DFT results

## ordered W0.5Mo0.5Si2 (space group #65)
LDA results
cell volume per atom: 13.2 Å³ per atom

## Mn2O3 (space group #15)
r2SCAN results
cell volume per atom: 10.2 Å³ per atom
observed: Mn2O3 (Ia-3): volume 10.43 Å³/atom (diffraction)

## tetragonal H2Ti, at 12 GPa
LDA results
cell volume per atom: 6.4 Å³ per atom
observed: H2Ti (I4/mmm) at ambient pressure: volume 7.25 Å³/atom (diffraction)

## CTh2Y (space group #164), no spin
r2SCAN results
cell volume per atom: 27.3 Å³ per atom

## Cd3Cl4S (space group #156)
r2SCAN+D4 results
cell volume per atom: 23.9 Å³ per atom

## CaMg2SbAs (space group P3m1), 1 + 1 superlattice
PET-OMAD-S (machine-learned potential) results
cell volume per atom: 25.3 Å³ per atom

## LiBSiO4 (space group I-4), at 15 GPa
PBEsol results
cell volume per atom: 8.4 Å³ per atom
observed: LiBSiO4 (I-4) at ambient pressure: volume 9.29 Å³/atom (diffraction)

## LaTe (space group #194)
r2SCAN+rVV10 results
cell volume per atom: 34.6 Å³ per atom
observed: LaTe (Fm-3m): volume 33.32 Å³/atom (diffraction)

## GaP (space group #166), +0.75% biaxial strain in the (0001) plane
MACE-MPA-0 (machine-learned potential) results
cell volume per atom: 20.9 Å³ per atom
observed: unstrained GaP (F-43m): volume 20.24 Å³/atom (diffraction)

## Ca2HgO6Te (space group #4), no spin
r2SCAN results
cell volume per atom: 13.1 Å³ per atom

## Tl2CdHfSe4 (space group C2/c)
r2SCAN+rVV10 results
cell volume per atom: 26.3 Å³ per atom

## Ta6CN2 (space group P-3m1)
r2SCAN results
cell volume per atom: 13.5 Å³ per atom

## ClCrRbS (space group #129)
r2SCAN+rVV10 results
cell volume per atom: 25.5 Å³ per atom

## LaSc3S6 (space group C2/m)
r2SCAN results
cell volume per atom: 24.3 Å³ per atom

## Ba2O5Os (space group #63), no spin
PBE results
cell volume per atom: 17.3 Å³ per atom

## LiFe2O3 (space group C2/m)
r2SCAN+U results
cell volume per atom: 9.2 Å³ per atom